DFT results

When body-centered cubic vanadium is calculated with LDA, the elastic constant C44 is 15.72 GPa, the Poisson's ratio (Hill average) is 0.428, the longitudinal speed of sound in a polycrystal is 6.093 km/s, the transverse speed of sound in a polycrystal is 2.161 km/s and the elastic Debye temperature is 314.2 K. Measurements on it find a C44 of 43 GPa (bcc, single crystal, 300 K, adiabatic), a Poisson's ratio of 0.365 (bcc), a longitudinal speed of sound of 6023 m/s (293 K), a transverse speed of sound of 2.78 km/s (polycrystal, 295 K, ultrasonic interferometry) and a Debye temperature of 383 K (A2). When NiAs-type PtSb (No. 194) is calculated with MACE-MPA-0 (machine-learned potential), the elastic constant C44 is 23.54 GPa, the Poisson's ratio (Hill average) is 0.382, the longitudinal speed of sound in a polycrystal is 3.631 km/s, the transverse speed of sound in a polycrystal is 1.589 km/s and the elastic Debye temperature is 192.2 K. We ran MACE-MPA-0 (machine-learned potential) on TaRuNiAl (No. 99) (remark: doubtful: it relaxed to a cell whose proportions differ from the given one's by over 8%) and found that its elastic constant C44 is 86.82 GPa, its Poisson's ratio (Hill average) is 0.335, its longitudinal speed of sound in a polycrystal is 5.322 km/s, its transverse speed of sound in a polycrystal is 2.654 km/s and its elastic Debye temperature is 367.2 K. We ran LDA on β′-MgAg and found that its elastic constant C44 is 69.03 GPa, its Drude plasma energy (mean over directions) is 8.742 eV, its resistivity times mean free path, ρλ (mean over directions) is 8.886 10⁻¹⁶ Ω m², its Poisson's ratio (Hill average) is 0.306, its longitudinal speed of sound in a polycrystal is 4.631 km/s and its transverse speed of sound in a polycrystal is 2.447 km/s. When it is measured, the C44 is 49.4 GPa (beta', single crystal, 200 K). We ran PET-OMat-S (machine-learned potential) on ordered Hf0.5Ti0.5B (No. 123) and found that its elastic constant C44 is 19.48 GPa, its Poisson's ratio (Hill average) is 0.370, its longitudinal speed of sound in a polycrystal is 5.564 km/s, its transverse speed of sound in a polycrystal is 2.527 km/s and its elastic Debye temperature is 360.9 K. When RbLaO2 (R-3m) is calculated with PET-OMAD-S (machine-learned potential), the elastic constant C44 is 36.95 GPa, the Poisson's ratio (Hill average) is 0.224, the longitudinal speed of sound in a polycrystal is 5.518 km/s, the transverse speed of sound in a polycrystal is 3.292 km/s and the elastic Debye temperature is 405.0 K. We ran PET-OMAD-S (machine-learned potential) on dihafnium silicide (No. 140) and found that its elastic constant C44 is 89.67 GPa, its Poisson's ratio (Hill average) is 0.244, its longitudinal speed of sound in a polycrystal is 4.418 km/s, its transverse speed of sound in a polycrystal is 2.572 km/s and its elastic Debye temperature is 322.8 K. We ran PBEsol on ordered Al0.25Ga0.75N (No. 215) and found that its elastic constant C44 is 156.3 GPa, its Poisson's ratio (Hill average) is 0.262, its Vickers hardness (empirical estimate) is 16.31 GPa, its longitudinal speed of sound in a polycrystal is 7.851 km/s, its transverse speed of sound in a polycrystal is 4.456 km/s and its elastic Debye temperature is 660.3 K. We ran PET-OMat-S (machine-learned potential) on Ti2HfCN2 (No. 139) and found that its elastic constant C44 is 149.3 GPa, its Poisson's ratio (Hill average) is 0.229, its longitudinal speed of sound in a polycrystal is 7.642 km/s, its transverse speed of sound in a polycrystal is 4.531 km/s and its elastic Debye temperature is 678.3 K. We ran PET-OMAD-S (machine-learned potential) on rhombohedral Bi (R-3m) and found that its elastic constant C44 is 16.78 GPa, its Poisson's ratio (Hill average) is 0.316, its longitudinal speed of sound in a polycrystal is 2.300 km/s, its transverse speed of sound in a polycrystal is 1.193 km/s and its elastic Debye temperature is 122.2 K. In experiments on it, the C44 is 10.8 GPa (single crystal), the Poisson's ratio is 0.33 (polycrystal, 295 K), the longitudinal speed of sound is 2200 m/s, or 2.2 km/s (polycrystal), the transverse speed of sound is 1.1 km/s (polycrystal, 293 K) and the Debye temperature is 119 K (low-temperature value). We ran GFN1-xTB (tight binding) on chalcopyrite GaAlAs2 (I-42d) and found that its elastic constant C44 is 38.01 GPa, its Poisson's ratio (Hill average) is 0.296, its Vickers hardness (empirical estimate) is 4.388 GPa, its longitudinal speed of sound in a polycrystal is 4.726 km/s, its transverse speed of sound in a polycrystal is 2.545 km/s and its elastic Debye temperature is 298.3 K. When TaMoN2 (No. 194) is calculated with PET-OMat-S (machine-learned potential), the elastic constant C44 is 258.6 GPa, the Poisson's ratio (Hill average) is 0.224, the longitudinal speed of sound in a polycrystal is 7.495 km/s, the transverse speed of sound in a polycrystal is 4.468 km/s and the elastic Debye temperature is 672.5 K.